Calculated properties

## rhombohedral Au3AgS2 (R-3m)
r2SCAN+rVV10 results
average Bader charge of Ag: 0.44 e
average Bader charge of Au: 0.12 e
average Bader charge of S: -0.40 e

## Bi2Te3 (P63/mmc)
vdW-DF-cx results
ΔHf: -0.2 eV atom⁻¹
experiment: Bi2Te3 (R-3m): formation enthalpy -79.21 kJ/mol (powder, 298 K, EMF of concentration cells)

## trigonal Ni7Fe2 (P-31m)
r2SCAN results
interband contribution to ε2 at 0.5 eV: 77
interband contribution to ε2 at 0.75 eV: 44
interband contribution to ε2 at 1 eV: 34
interband contribution to ε2 at 1.25 eV: 29
interband contribution to ε2 at 1.5 eV: 30
interband contribution to ε2 at 2 eV: 23

## monoclinic Sc3Sb2O2 (C2/m)
r2SCAN results
density of states at the Fermi energy: 0.15 per eV per atom

## MgZrFe4 (F-43m)
r2SCAN + spin-orbit coupling results
zirconium orbital moment m_orb for S ∥ a: -0.020 μB
iron orbital moment m_orb for S ∥ a: 0.044 μB

## α-SnMnLi2S4
r2SCAN results
Psp: 57.3 μC/cm²
upper bound on the polarization switching barrier: 82.2 meV/atom
upper bound on the polar well depth: 82.2 meV/atom
intrinsic coercive field Ec (upper bound): 27.1 MV/cm
nonpolar reference energy per atom above the polar state: 82.2 meV/atom

## monoclinic PdDy2GeO6 (P21/c)
r2SCAN results
volume per atom: 12 A^3/atom

## rhombohedral ZnCd4Se5 (R3m)
strained cells' stresses (r2SCAN) results
input longitudinal modulus for the AMSET calculation: 75 GPa

## Al(NO3)2F (Pmn21)
r2SCAN+rVV10 results
calculated band gap: 3.9 eV

## Hf4AlC2P (P-6m2)
r2SCAN results
ΔHf: -1.0 eV atom⁻¹

## orthorhombic TaLi3O4 (Pmn21), at 5 GPa
HSE06 results
longest center-to-vertex distance in the Ta coordination polyhedron: 2.014 Å
ΔV/V: -11.38 %

## Sr3SiO(010)/Ba3SiO5(001) interface
r2SCAN+rVV10 with HSE06 band edges results
VBO (Sr3SiO relative to Ba3SiO5): 3.52 eV
CBO (Sr3SiO relative to Ba3SiO5): -0.74 eV

## Pd(110)/hexagonal GaN(11-20), coincidence cell 2
r2SCAN+rVV10 results
minimum atom–atom distance between film and substrate: 2.05 Å
interface dipole (ID): -0.0413 eV

## VPt (P4/mmm), +2% biaxial strain in the (001) plane, other dimensions held
HSE12s+SOC results
lowest ω_opt(Γ) (< 0 if imaginary): 166.4 cm^-1

## trigonal ScAcTeO6 (P312)
HSE06 results
calculated band gap: 4.9 eV

## tetragonal ZnPd3Sr2Ge4 (P-4m2)
r2SCAN results
density of states at the Fermi energy: 0.44 per eV per atom

## enargite-type Cu3SbS4, Sb-site Na, 1 in 4
MACE-MPA-0 (machine-learned potential) results
substitutional energy: -0.3 eV

## rhombohedral Sc8C3OSe4 (R-3m)
r2SCAN results
Sc-3d N(EF) per eV per Sc atom: 0.52
C-2p N(EF) per eV per C atom: 0.049
O-2p N(EF) per eV per O atom: 0.028
Se-4p N(EF) per eV per Se atom: 0.055

## trigonal Ta4Ba5O15 (P-3m1)
r2SCAN results
electron effective mass in the ab plane: 0.93 m0
electron effective mass along the c axis: 25 m0

## monoclinic Cu(NH3)2CO3 (P21/c)
r2SCAN+U+rVV10 results
energy above the convex hull: 38 meV/atom
density: 2.49 g cm⁻³

## La3AlVSe7 (P63)
r2SCAN results
magnetic transition temperature from mean-field theory (MFT): 311 K
magnon bandwidth: 61 meV

## tetragonal Al8Ru2Ni3Rh3 (P4/mmm)
PET-OMat-S (machine-learned potential) results
Voigt–Reuss–Hill shear modulus: 92.19 GPa
isotropic Young's modulus in the Voigt–Reuss–Hill (VRH) scheme: 236.4 GPa
elastic tensor component C11: 314.8 GPa
elastic tensor component C12: 91.37 GPa
elastic tensor component C13: 135.3 GPa
elastic tensor component C33: 273.7 GPa

## tetragonal HfBa2O4 (I4/mmm), Hf-site Mn, in the growth that favours it most
r2SCAN with HSE06 band edges results
remark: further charges may be stable
defect formation energy of the -1 charge state for EF at the valence band edge: 3.25 eV
defect formation energy of the -2 charge state for EF at the valence band edge: 6.82 eV

## Au2GaTa2Se4 (P3m1)
r2SCAN+rVV10 results
density of states at the Fermi energy: 0.42 per eV per atom